DFT results

In4Sb3Bi (P-43m), +1.5% biaxial strain in the (001) plane; LDA+SOC; volume per atom 34.8 Å^3/atom
Ba2PbS3 (P-3m1, no. 164); DFT (r2SCAN); volume per atom 30.9 Å^3/atom
TiZn5Sb (P4/mmm); WC; volume per atom 16.8 Å^3/atom
CsIrS2 (R3m, no. 160); PET-MAD-S 1.6 (machine-learned potential); volume per atom 22.6 Å^3/atom
MgZnGaPN4 (Pc, no. 7); PET-OMAD-S+D3(BJ) (machine-learned potential); volume per atom 10.6 Å^3/atom
Sr2ScRuO6 (C2/m, no. 12); hybrid DFT (HSE06); volume per atom 12.6 Å^3/atom
L21 Ni2ZrAl; DFT-PBE; volume per atom 14.4 Å^3/atom
VTcSi (P-62m, no. 189); DFT (r2SCAN); volume per atom 13.4 Å^3/atom
alpha-Sr2CrO4; DFT (r2SCAN); volume per atom 12.8 Å^3/atom; vs experiment: Sr2CrO4 (Pna21): volume = 14.80 Å³/atom (diffraction)
BaCaRh2N2 (P-4m2); DFT (r2SCAN); volume per atom 18.4 Å^3/atom
YGa (Cmcm, no. 63); r2SCAN+D3; volume per atom 23.5 Å^3/atom; vs experiment: volume = 23.79 Å³/atom (diffraction)
NaLi5O6 (R32); DFT (r2SCAN); volume per atom 9.0 Å^3/atom
CdZn3S4 (P-43m, no. 215); r2SCAN+rVV10; volume per atom 20.7 Å^3/atom
Ag3AlS4 (Fmm2, no. 42); DFT-PBEsol; volume per atom 21.3 Å^3/atom
Ba8PtAg2 (C2/m, no. 12); DFT (r2SCAN); volume per atom 50.6 Å^3/atom
Ti2MnCoSb2 (R3m); SevenNet-0 (machine-learned potential); volume per atom 16.9 Å^3/atom
HfCuZn (P-6m2); DFT (r2SCAN); volume per atom 15.7 Å^3/atom
RaZrSi3O9 (P-6c2); DFT (r2SCAN); volume per atom 14.6 Å^3/atom
Sc2ZrAu6 (C2/m, no. 12); DFT (r2SCAN); volume per atom 18.7 Å^3/atom
Sc4Mn2Zn3C3 (C2/c); DFT (r2SCAN); volume per atom 14.6 Å^3/atom
FeCo2Pt4Ni (P2/m, no. 10), -1% biaxial strain in the (100) plane; PET-OMat-S (machine-learned potential); volume per atom 13.1 Å^3/atom
MoAl (P4/mmm, no. 123); EAM (force field); volume per atom 17.4 Å^3/atom
YbNiIn2 (Cmcm); DFT (r2SCAN); volume per atom 20.7 Å^3/atom; vs experiment: volume = 21.08 Å³/atom (diffraction)
L12 ZrRh3 (Pm-3m); DFT (LDA); volume per atom 14.6 Å^3/atom; vs experiment: volume = 15.14 Å³/atom (diffraction)